* potassium calcium magnesium arsenide K2CaMgAs2 (space group No. 115): PBEsol formation energy -0.8 eV per atom
* intermetallic CaLaRh2In4 (space group No. 38): r²SCAN formation energy -0.7 eV per atom
* ZrTiVN3 (space group P-3m1), P-3m1 order with 33% unlike pairs: PBEsol formation energy -1.6 eV per atom
* hafnium zirconium iron selenide Hf3Zr3FeSe2 (space group No. 189), superlattice, 1/1 stacking: HSE06 formation energy -0.6 eV per atom
* Ca6Zn5Sn (space group Immm): r²SCAN formation energy -0.3 eV per atom
* Cu3AsSe4 (space group Pc): HSE06 (remark: doubtful: it includes the strain energy of another functional's geometry) formation energy -0.1 eV per atom [lab value: Cu3AsSe4 (I-42m): formation enthalpy = -146.3 kJ/mol (powder, 298 K, EMF)]
* Mn2CdHgS3Se (space group Pm): MACE-MPA-0 (machine-learned potential) (remark: not the ground state) formation energy -0.5 eV per atom
* hafnium titanium nitride Hf2TiN3 (space group No. 71): r²SCAN formation energy -1.9 eV per atom
* intermetallic ZrAgGa (space group No. 216): rMS-RPBEl formation energy -0.2 eV per atom
* CoCuO6Te (space group No. 7): r²SCAN+U formation energy -1.0 eV per atom
* CoFe2O4 (space group Imma): PBEsol formation energy -1.2 eV per atom [lab value: CoFe2O4 (cubic, Fd-3m): formation enthalpy = -1088.7 kJ/mol (298 K)]
* strontium gold bismuth arsenide Sr2Au2BiAs (space group No. 187): r²SCAN+rVV10 formation energy -0.9 eV per atom
* ordered Ir2Mg0.5Zn0.5Al (space group No. 139): LDA formation energy -0.7 eV per atom
* strontium manganese iridium phosphide SrMnIrP2 (space group No. 119): LDA (remark: doubtful: it includes the strain energy of another functional's geometry) formation energy -0.9 eV per atom
* ordered Ga1.5Al1.5O4 (space group No. 2): r²SCAN formation energy -2.6 eV per atom
* ordered W0.75Mo0.25 (space group No. 10): r²SCAN formation energy 0.0 eV per atom
* Al3As5B2 (space group No. 119): PET-MAD-S 1.6 (machine-learned potential) formation energy -0.2 eV per atom
* LaNi2RhGa4 (space group R-3m): r²SCAN formation energy -0.6 eV per atom
* CsHSi (space group No. 11): r²SCAN formation energy -0.2 eV per atom
* intermetallic YScPt4Ga2 (space group No. 187): r²SCAN formation energy -1.1 eV per atom
* mercury silver arsenide HgAg4As2 (space group No. 166): PBEsol formation energy 0.2 eV per atom
* intermetallic Ni4Mg3In5 (space group No. 215): SOGGA formation energy -0.1 eV per atom
* AuGa4Mg2Sr2Zn3 (space group No. 8): PBEsol formation energy -0.4 eV per atom
* sodium silver gallium chloride NaAg2GaCl6 (space group No. 146): r²SCAN+SOC formation energy -1.2 eV per atom